Computed values

| Crystal | Symmetry | Method | Remark | Result | experiment |
|---|---|---|---|---|---|
| Mg2RhBi | P4/mmm | r²SCAN | - | real part of the dielectric function at 633 nm -12; dielectric loss factor ε″ at 633 nm wavelength 11 | - |
| CsH3As4O12 | P1 | r²SCAN | - | theoretical energy band gap 3.83 eV | - |
| 1T-SiTe2 | P-3m1 | r2SCAN+rVV10 | - | lowest optical phonon frequency at Γ (imaginary shown as negative) 82.41 cm-1 | - |
| Y4SnCSb | Cmcm | r²SCAN | - | bulk modulus B 72 GPa | - |
| K2GaInO4 | P2/m | MACE-MPA-0+D3(BJ) (machine-learned potential) | without LO-TO splitting | highest phonon wavenumber at q = 0 (without LO–TO splitting) 514 cm-1 | - |
| ZnCd2HgSe4 | Cm | HSE | - | theoretical energy band gap 1.13 eV | - |
| rhombohedral ZnHfO3 | R-3 | r²SCAN | - | shear modulus G 43 GPa; Young's modulus of elasticity 119 GPa | - |
| InBr | Fm-3m | DFT-LDA | - | theoretical minimum vertical band gap 0.517 eV | InBr (Cmcm): smallest direct gap 2.33 eV (2 K, polarised reflection) |